We ran a learned potential, harmonic, on a structure that the potential relaxed and DFT didn't on BaPt2Al2 (space group I4/mmm) and found that its lowest Γ-point optical phonon frequency from a machine-learned potential (negative if imaginary) is 97 cm⁻¹, its highest Γ-point phonon frequency without LO-TO splitting (machine-learning potential) is 298 cm⁻¹, its lowest cell-doubling zone-boundary phonon frequency (MLIP, imaginary modes shown as negative) is 47 cm⁻¹, its MLIP minimum phonon frequency ω_min (negative if imaginary, otherwise 0) is 0 cm⁻¹, its maximum phonon frequency (machine-learning potential) is 329 cm⁻¹ and its average vibrational frequency calculated with a machine-learned force field is 161 cm⁻¹.
When orthorhombic LiAlS2 (space group Pna2_1) is calculated with a learned potential, harmonic, on a structure that the potential relaxed and DFT didn't, the lowest Γ-point optical phonon frequency from a machine-learned potential (negative if imaginary) is 97 cm⁻¹, the highest Γ-point phonon frequency without LO-TO splitting (machine-learning potential) is 484 cm⁻¹, the lowest cell-doubling zone-boundary phonon frequency (MLIP, imaginary modes shown as negative) is 74 cm⁻¹, the MLIP minimum phonon frequency ω_min (negative if imaginary, otherwise 0) is 0 cm⁻¹, the maximum phonon frequency (machine-learning potential) is 548 cm⁻¹ and the average vibrational frequency calculated with a machine-learned force field is 298 cm⁻¹.
We ran a learned potential, harmonic, on a structure that the potential relaxed and DFT didn't on orthorhombic GaNH2I2 (space group C222_1) and found that its lowest Γ-point optical phonon frequency from a machine-learned potential (negative if imaginary) is -5 cm⁻¹, its highest Γ-point phonon frequency without LO-TO splitting (machine-learning potential) is 3428 cm⁻¹, its lowest cell-doubling zone-boundary phonon frequency (MLIP, imaginary modes shown as negative) is -15 cm⁻¹, its MLIP minimum phonon frequency ω_min (negative if imaginary, otherwise 0) is -15 cm⁻¹ and its maximum phonon frequency (machine-learning potential) is 3432 cm⁻¹.
When trigonal Cs2TlCl3 (space group P-3m1) is calculated with PET-MAD, harmonic, on a structure that the potential relaxed and DFT didn't, the lowest Γ-point optical phonon frequency from a machine-learned potential (negative if imaginary) is -44 cm⁻¹, the highest Γ-point phonon frequency without LO-TO splitting (machine-learning potential) is 133 cm⁻¹, the lowest cell-doubling zone-boundary phonon frequency (MLIP, imaginary modes shown as negative) is -54 cm⁻¹, the MLIP minimum phonon frequency ω_min (negative if imaginary, otherwise 0) is -54 cm⁻¹ and the maximum phonon frequency (machine-learning potential) is 158 cm⁻¹.
We ran PET-OMAD, harmonic (on a structure that the potential relaxed and DFT didn't) on Ba2ZnGeSi2 (space group Imm2) and found that its lowest Γ-point optical phonon frequency from a machine-learned potential (negative if imaginary) is 28 cm⁻¹, its highest Γ-point phonon frequency without LO-TO splitting (machine-learning potential) is 371 cm⁻¹, its lowest cell-doubling zone-boundary phonon frequency (MLIP, imaginary modes shown as negative) is 12 cm⁻¹, its MLIP minimum phonon frequency ω_min (negative if imaginary, otherwise 0) is 0 cm⁻¹, its maximum phonon frequency (machine-learning potential) is 371 cm⁻¹ and its average vibrational frequency calculated with a machine-learned force field is 145 cm⁻¹.
When CaInSn (space group P63mc) is calculated with a learned potential, harmonic, on a structure that the potential relaxed and DFT didn't, the lowest Γ-point optical phonon frequency from a machine-learned potential (negative if imaginary) is 45 cm⁻¹, the highest Γ-point phonon frequency without LO-TO splitting (machine-learning potential) is 180 cm⁻¹, the lowest cell-doubling zone-boundary phonon frequency (MLIP, imaginary modes shown as negative) is -23 cm⁻¹, the MLIP minimum phonon frequency ω_min (negative if imaginary, otherwise 0) is -23 cm⁻¹ and the maximum phonon frequency (machine-learning potential) is 187 cm⁻¹.
When ZrV2H3 (space group R-3m) (element: H) is calculated with a learned potential, harmonic, on a structure that the potential relaxed and DFT didn't, the lowest Γ-point optical phonon frequency from a machine-learned potential (negative if imaginary) is 161 cm⁻¹, the highest Γ-point phonon frequency without LO-TO splitting (machine-learning potential) is 1540 cm⁻¹, the lowest cell-doubling zone-boundary phonon frequency (MLIP, imaginary modes shown as negative) is 106 cm⁻¹, the MLIP minimum phonon frequency ω_min (negative if imaginary, otherwise 0) is 0 cm⁻¹, the maximum phonon frequency (machine-learning potential) is 1544 cm⁻¹ and the average vibrational frequency calculated with a machine-learned force field is 747 cm⁻¹.
When orthorhombic Cs2AgPS4 (space group Fddd) is calculated with PET-MAD, harmonic (on a structure that the potential relaxed and DFT didn't), the lowest Γ-point optical phonon frequency from a machine-learned potential (negative if imaginary) is -18 cm⁻¹, the highest Γ-point phonon frequency without LO-TO splitting (machine-learning potential) is 531 cm⁻¹, the lowest cell-doubling zone-boundary phonon frequency (MLIP, imaginary modes shown as negative) is -10 cm⁻¹, the MLIP minimum phonon frequency ω_min (negative if imaginary, otherwise 0) is -18 cm⁻¹ and the maximum phonon frequency (machine-learning potential) is 550 cm⁻¹.
We ran a learned potential, harmonic, on a structure that the potential relaxed and DFT didn't on orthorhombic Tl2P2S6 (space group Immm) (element: Tl) and found that its lowest Γ-point optical phonon frequency from a machine-learned potential (negative if imaginary) is 28 cm⁻¹, its highest Γ-point phonon frequency without LO-TO splitting (machine-learning potential) is 655 cm⁻¹, its lowest cell-doubling zone-boundary phonon frequency (MLIP, imaginary modes shown as negative) is 23 cm⁻¹, its MLIP minimum phonon frequency ω_min (negative if imaginary, otherwise 0) is 0 cm⁻¹, its maximum phonon frequency (machine-learning potential) is 679 cm⁻¹ and its average vibrational frequency calculated with a machine-learned force field is 232 cm⁻¹.
We ran PET-OMAD, harmonic (on a structure that the potential relaxed and DFT didn't) on CsSrAs (space group P4/nmm) (element: Sr) and found that its lowest Γ-point optical phonon frequency from a machine-learned potential (negative if imaginary) is 29 cm⁻¹, its highest Γ-point phonon frequency without LO-TO splitting (machine-learning potential) is 154 cm⁻¹, its lowest cell-doubling zone-boundary phonon frequency (MLIP, imaginary modes shown as negative) is 16 cm⁻¹, its MLIP minimum phonon frequency ω_min (negative if imaginary, otherwise 0) is 0 cm⁻¹, its maximum phonon frequency (machine-learning potential) is 176 cm⁻¹ and its average vibrational frequency calculated with a machine-learned force field is 88 cm⁻¹.
When orthorhombic CsHgScF6 (space group Pmmm) is calculated with a learned potential, harmonic, on a structure that the potential relaxed and DFT didn't, the lowest Γ-point optical phonon frequency from a machine-learned potential (negative if imaginary) is -35 cm⁻¹, the highest Γ-point phonon frequency without LO-TO splitting (machine-learning potential) is 569 cm⁻¹, the lowest cell-doubling zone-boundary phonon frequency (MLIP, imaginary modes shown as negative) is -48 cm⁻¹, the MLIP minimum phonon frequency ω_min (negative if imaginary, otherwise 0) is -48 cm⁻¹ and the maximum phonon frequency (machine-learning potential) is 605 cm⁻¹.
We ran PET-MAD, harmonic, on a structure that the potential relaxed and DFT didn't on tetragonal BaCd2Pb2 (space group I4/mmm) (element: Ba) and found that its lowest Γ-point optical phonon frequency from a machine-learned potential (negative if imaginary) is 32 cm⁻¹, its highest Γ-point phonon frequency without LO-TO splitting (machine-learning potential) is 152 cm⁻¹, its lowest cell-doubling zone-boundary phonon frequency (MLIP, imaginary modes shown as negative) is -5 cm⁻¹ and its maximum phonon frequency (machine-learning potential) is 155 cm⁻¹.
We ran a learned potential, harmonic, on a structure that the potential relaxed and DFT didn't on tetragonal K2Hg6S7 (space group P-42_1m) (element: K) and found that its lowest Γ-point optical phonon frequency from a machine-learned potential (negative if imaginary) is 14 cm⁻¹, its highest Γ-point phonon frequency without LO-TO splitting (machine-learning potential) is 370 cm⁻¹, its lowest cell-doubling zone-boundary phonon frequency (MLIP, imaginary modes shown as negative) is 15 cm⁻¹, its MLIP minimum phonon frequency ω_min (negative if imaginary, otherwise 0) is 0 cm⁻¹, its maximum phonon frequency (machine-learning potential) is 374 cm⁻¹ and its average vibrational frequency calculated with a machine-learned force field is 147 cm⁻¹.
We ran a learned potential, harmonic, on a structure that the potential relaxed and DFT didn't on monoclinic Cu2PtCl6 (space group C2/m) and found that its lowest Γ-point optical phonon frequency from a machine-learned potential (negative if imaginary) is 77 cm⁻¹, its highest Γ-point phonon frequency without LO-TO splitting (machine-learning potential) is 340 cm⁻¹, its lowest cell-doubling zone-boundary phonon frequency (MLIP, imaginary modes shown as negative) is 21 cm⁻¹, its MLIP minimum phonon frequency ω_min (negative if imaginary, otherwise 0) is 0 cm⁻¹, its maximum phonon frequency (machine-learning potential) is 350 cm⁻¹ and its average vibrational frequency calculated with a machine-learned force field is 188 cm⁻¹.
We ran PET-MAD, harmonic (on a structure that the potential relaxed and DFT didn't) on Ba2SrSnN (space group R-3m) and found that its lowest Γ-point optical phonon frequency from a machine-learned potential (negative if imaginary) is 40 cm⁻¹, its highest Γ-point phonon frequency without LO-TO splitting (machine-learning potential) is 388 cm⁻¹, its lowest cell-doubling zone-boundary phonon frequency (MLIP, imaginary modes shown as negative) is 18 cm⁻¹, its MLIP minimum phonon frequency ω_min (negative if imaginary, otherwise 0) is 0 cm⁻¹, its maximum phonon frequency (machine-learning potential) is 397 cm⁻¹ and its average vibrational frequency calculated with a machine-learned force field is 119 cm⁻¹.
We ran a learned potential, harmonic, on a structure that the potential relaxed and DFT didn't on orthorhombic Ba3Al2As4 (space group Pnma) and found that its lowest Γ-point optical phonon frequency from a machine-learned potential (negative if imaginary) is 42 cm⁻¹, its highest Γ-point phonon frequency without LO-TO splitting (machine-learning potential) is 378 cm⁻¹, its lowest cell-doubling zone-boundary phonon frequency (MLIP, imaginary modes shown as negative) is 28 cm⁻¹, its MLIP minimum phonon frequency ω_min (negative if imaginary, otherwise 0) is 0 cm⁻¹, its maximum phonon frequency (machine-learning potential) is 380 cm⁻¹ and its average vibrational frequency calculated with a machine-learned force field is 152 cm⁻¹.
When orthorhombic RbMgRhI6 (space group Imma) (element: Rb) is calculated with PET-MAD, harmonic (on a structure that the potential relaxed and DFT didn't), the lowest Γ-point optical phonon frequency from a machine-learned potential (negative if imaginary) is -23 cm⁻¹, the highest Γ-point phonon frequency without LO-TO splitting (machine-learning potential) is 226 cm⁻¹, the lowest cell-doubling zone-boundary phonon frequency (MLIP, imaginary modes shown as negative) is -26 cm⁻¹, the MLIP minimum phonon frequency ω_min (negative if imaginary, otherwise 0) is -26 cm⁻¹ and the maximum phonon frequency (machine-learning potential) is 230 cm⁻¹.
We ran PET-OMat, harmonic (on a structure that the potential relaxed and DFT didn't) on tetragonal NbOTe (space group P4/nmm) and found that its lowest Γ-point optical phonon frequency from a machine-learned potential (negative if imaginary) is 66 cm⁻¹, its highest Γ-point phonon frequency without LO-TO splitting (machine-learning potential) is 564 cm⁻¹, its lowest cell-doubling zone-boundary phonon frequency (MLIP, imaginary modes shown as negative) is 15 cm⁻¹, its MLIP minimum phonon frequency ω_min (negative if imaginary, otherwise 0) is 0 cm⁻¹, its maximum phonon frequency (machine-learning potential) is 596 cm⁻¹ and its average vibrational frequency calculated with a machine-learned force field is 245 cm⁻¹.
We ran PET-MAD, harmonic (on a structure that the potential relaxed and DFT didn't) on cubic CaMgOsH6 (space group F-43m) (element: H) and found that its lowest Γ-point optical phonon frequency from a machine-learned potential (negative if imaginary) is 133 cm⁻¹, its highest Γ-point phonon frequency without LO-TO splitting (machine-learning potential) is 2018 cm⁻¹, its lowest cell-doubling zone-boundary phonon frequency (MLIP, imaginary modes shown as negative) is 72 cm⁻¹, its MLIP minimum phonon frequency ω_min (negative if imaginary, otherwise 0) is 0 cm⁻¹, its maximum phonon frequency (machine-learning potential) is 2037 cm⁻¹ and its average vibrational frequency calculated with a machine-learned force field is 790 cm⁻¹.
When tetragonal UMnSbN (space group P4/nmm) (element: N) is calculated with PET-OMat, harmonic (on a structure that the potential relaxed and DFT didn't), the lowest Γ-point optical phonon frequency from a machine-learned potential (negative if imaginary) is 75 cm⁻¹, the highest Γ-point phonon frequency without LO-TO splitting (machine-learning potential) is 490 cm⁻¹, the lowest cell-doubling zone-boundary phonon frequency (MLIP, imaginary modes shown as negative) is 37 cm⁻¹ and the maximum phonon frequency (machine-learning potential) is 530 cm⁻¹.
We ran a learned potential, harmonic, on a structure that the potential relaxed and DFT didn't on tetragonal ZrTi4H5 (space group P4_2/n) (element: H) and found that its lowest Γ-point optical phonon frequency from a machine-learned potential (negative if imaginary) is 83 cm⁻¹, its highest Γ-point phonon frequency without LO-TO splitting (machine-learning potential) is 1577 cm⁻¹, its lowest cell-doubling zone-boundary phonon frequency (MLIP, imaginary modes shown as negative) is 23 cm⁻¹ and its maximum phonon frequency (machine-learning potential) is 1591 cm⁻¹.
When tetragonal CsRbThBr6 (space group I-4) is calculated with PET-MAD, harmonic (on a structure that the potential relaxed and DFT didn't), the lowest Γ-point optical phonon frequency from a machine-learned potential (negative if imaginary) is 19 cm⁻¹, the highest Γ-point phonon frequency without LO-TO splitting (machine-learning potential) is 178 cm⁻¹, the lowest cell-doubling zone-boundary phonon frequency (MLIP, imaginary modes shown as negative) is 9 cm⁻¹, the MLIP minimum phonon frequency ω_min (negative if imaginary, otherwise 0) is 0 cm⁻¹, the maximum phonon frequency (machine-learning potential) is 194 cm⁻¹ and the average vibrational frequency calculated with a machine-learned force field is 77 cm⁻¹.
When monoclinic Ca3Al2Ge4O14 (space group C2) is calculated with a learned potential, harmonic, on a structure that the potential relaxed and DFT didn't, the lowest Γ-point optical phonon frequency from a machine-learned potential (negative if imaginary) is 78 cm⁻¹, the highest Γ-point phonon frequency without LO-TO splitting (machine-learning potential) is 895 cm⁻¹, the lowest cell-doubling zone-boundary phonon frequency (MLIP, imaginary modes shown as negative) is 65 cm⁻¹, the MLIP minimum phonon frequency ω_min (negative if imaginary, otherwise 0) is 0 cm⁻¹, the maximum phonon frequency (machine-learning potential) is 917 cm⁻¹ and the average vibrational frequency calculated with a machine-learned force field is 418 cm⁻¹.
We ran PET-MAD, harmonic (on a structure that the potential relaxed and DFT didn't) on trigonal K2SiH6 and found that its lowest Γ-point optical phonon frequency from a machine-learned potential (negative if imaginary) is 124 cm⁻¹, its highest Γ-point phonon frequency without LO-TO splitting (machine-learning potential) is 1845 cm⁻¹, its lowest cell-doubling zone-boundary phonon frequency (MLIP, imaginary modes shown as negative) is 94 cm⁻¹, its MLIP minimum phonon frequency ω_min (negative if imaginary, otherwise 0) is 0 cm⁻¹, its maximum phonon frequency (machine-learning potential) is 1845 cm⁻¹ and its average vibrational frequency calculated with a machine-learned force field is 802 cm⁻¹. When K2SiH6 (Fm-3m) is measured, the highest zone-centre phonon is 1739 cm⁻¹ (powder, Raman).